hcp Zn (P63/mmc), +2.4% uniaxial strain along [11-20] / DFT-PBEsol (remark: doubtful: the k-mesh, or the interpolation on it, may be too coarse) / V/N: 14.2 A^3/atom [lab value: unstrained Zn (P63/mmc): volume = 15.21 Å³/atom (diffraction)]
ordered K0.25Na0.75H (Pm-3m, cubic) / PET-OMAD-S (machine-learned potential) / V/N: 16.2 A^3/atom
H2 Li3 (R-3m, rhombohedral) / vdW-DF3-opt2 / V/N: 10.0 A^3/atom
Ba2 Ir1 O6 Sc1 (Fm-3m, cubic) / DFT-r2SCAN / V/N: 13.5 A^3/atom
As2 Ti1 V1 (P-3m1, trigonal) / DFT-r2SCAN / V/N: 17.3 A^3/atom
rock-salt TiC (Fm-3m, cubic) / GFN1-xTB (tight binding) / V/N: 9.8 A^3/atom [lab value: volume = 10.13 Å³/atom (diffraction)]
Au1 Rb1 Se1 (Pmma, orthorhombic) / DFT-r2SCAN / V/N: 32.5 A^3/atom [lab value: Au1 Rb1 Se1 (Cmcm): volume = 31.76 Å³/atom (diffraction)]
Ruddlesden-Popper Ba2ZrO4 / DFT-r2SCAN / V/N: 16.9 A^3/atom [lab value: volume = 17.16 Å³/atom (diffraction)]